Simulation summary

At the PBEsol+DMFT level, the (010) face of Zr$_{2}$TiIr$_{2}$In$_{3}$ (#38) (film 6.4 angstroms in thickness) shows a Sommerfeld coefficient γ of 23.176 mJ/(mol K²).
At the PBEsol+DMFT level, CaRhSn (#129) shows a Sommerfeld coefficient γ of 5.241 mJ/(mol K²).
In the lab, CoSi (P213) shows a Sommerfeld coefficient of 1 mJ/(mol K²) (at a low temperature, from the heat capacity, on a single crystal). According to PBEsol+DMFT, CoSi (#62) has a Sommerfeld coefficient γ of 4.600 mJ/(mol K²).
According to PBEsol+DMFT, WRu$_{2}$Li (#225) has a Sommerfeld coefficient γ of 7.264 mJ/(mol K²).
At the PBEsol+DMFT level, the (10-10) face of WCo$_{4}$Al (#164) (film 8.0 angstroms in thickness) shows a Sommerfeld coefficient γ of 42.948 mJ/(mol K²).
According to PBEsol+DMFT, Pd$_{5}$Au (#65) has a Sommerfeld coefficient γ of 28.542 mJ/(mol K²).
At the PBEsol+DMFT level, the (110) face of WRu$_{2}$Zn (#225) (film 4.3 angstroms in thickness) shows a Sommerfeld coefficient γ of 8.364 mJ/(mol K²).
At the PBEsol+DMFT level, TaCoGe (#186) shows a Sommerfeld coefficient γ of 2.505 mJ/(mol K²).
At the PBEsol+DMFT level, RuNi (#129) shows a Sommerfeld coefficient γ of 8.140 mJ/(mol K²).
At the PBEsol+DMFT level, Ir$_{3}$RuCu$_{2}$ (#99) shows a Sommerfeld coefficient γ of 10.560 mJ/(mol K²).
According to PBEsol+DMFT, NiB (#141) has a Sommerfeld coefficient γ of 2.944 mJ/(mol K²).
At the PBEsol+DMFT level, Nb$_{3}$WMo$_{8}$ (#71) shows a Sommerfeld coefficient γ of 16.45 mJ/(mol K²).
At the PBEsol+DMFT level, Ru$_{12}$Al$_{2}$Ge (#87) shows a Sommerfeld coefficient γ of 57.64 mJ/(mol K²).
At the PBEsol+DMFT level, the (101) face of TiNb$_{2}$Ga$_{4}$ (#139) (film 4.2 angstroms in thickness) shows a Sommerfeld coefficient γ of 14.623 mJ/(mol K²).
According to PBEsol+DMFT, HfV$_{2}$C$_{2}$ (#166) (+3% uniaxial deformation along [11-20]) has a Sommerfeld coefficient γ of 6.230 mJ/(mol K²).
At the PBEsol+DMFT level, Ni$_{2}$AgCuIn$_{2}$ (#156) shows a Sommerfeld coefficient γ of 8.658 mJ/(mol K²).
According to PBEsol+DMFT, the (110) face of Co$_{4}$PtNi (#25) (film 6.2 angstroms in thickness) has a Sommerfeld coefficient γ of 124.86 mJ/(mol K²).
At the PBEsol+DMFT level, WPt2Co (Cmcm) (at 6 GPa) shows a Sommerfeld coefficient γ of 15.600 mJ/(mol K²).
According to PBEsol+DMFT, Ti2IrPtNi2Zn2 (P-4m2) has a Sommerfeld coefficient γ of 13.248 mJ/(mol K²).
At the PBEsol+DMFT level, MgRh$_{2}$ZnGa$_{2}$ (#164) shows a Sommerfeld coefficient γ of 5.526 mJ/(mol K²).
At the PBEsol+DMFT level, Cr4CoNiB4 (Pmmm) (+2% biaxial strain in the (100) plane, other dimensions held) shows a Sommerfeld coefficient γ of 24.88 mJ/(mol K²).
At the PBEsol+DMFT level, SrNiGeN (#129) shows a Sommerfeld coefficient γ of 4.024 mJ/(mol K²).
According to PBEsol+DMFT, TaNbSi$_{4}$ (#8) has a Sommerfeld coefficient γ of 9.252 mJ/(mol K²).
At the PBEsol+DMFT level, ScNi4Cu (F-43m) shows a Sommerfeld coefficient γ of 29.994 mJ/(mol K²).